DFT-PBEsol gives TiNbC (P3m1) (remark: without LO-TO splitting) a highest Γ-point phonon frequency of 633 cm^-1. DFT-r2SCAN gives HfIr3Si2 (P-3m1, trigonal) a magnetization M of 0.00 μ_B/atom. r2SCAN+rVV10 gives Sr3OI3Cl (P-1) a formation energy of -2.42 eV/atom. PET-OMAD-S (machine-learned potential) gives argutite (germanium oxide) an elastic tensor component C44 of 145.6 GPa, a Poisson's ratio (Voigt–Reuss–Hill average) of 0.262, a longitudinal sound speed in the polycrystalline material of 8.061 km/s, a polycrystalline transverse sound velocity of 4.577 km/s and an elastic-constant Debye temperature TD of 717.4 K. In the lab, GeO2 (P42/mnm) shows a C44 of 161.5 GPa (single crystal, ultrasonics), a Poisson's ratio of 0.26 (tetragonal), a longitudinal speed of sound of 8.56 km/s (rutile, 293 K, Hill average of single-crystal elastic constants, ultrasonic pulse), a transverse speed of sound of 4.9 km/s (rutile, 298 K) and a Debye temperature of 870 K (tetragonal). DFT-r2SCAN gives Li2SbAs (P2_1/c, monoclinic) a formation energy of -0.50 eV/atom. DFT-PBE gives spinel zinc thiochromite a formation energy of -0.78 eV/atom. DFT-r2SCAN gives NaBiPb2O6 (P4mm, tetragonal) a mass per unit volume of 7.721 g cm⁻³, an average nearest-neighbor distance of 2.143 Å, a cell parameter a of 5.549 Å, a lattice constant c of 5.185 Å and a Pb-site bond length averaged over the 6 nearest neighbours of 2.306 Å. DFT-r2SCAN predicts that TcBe2 (P-62m) has a formation energy of -0.28 eV/atom.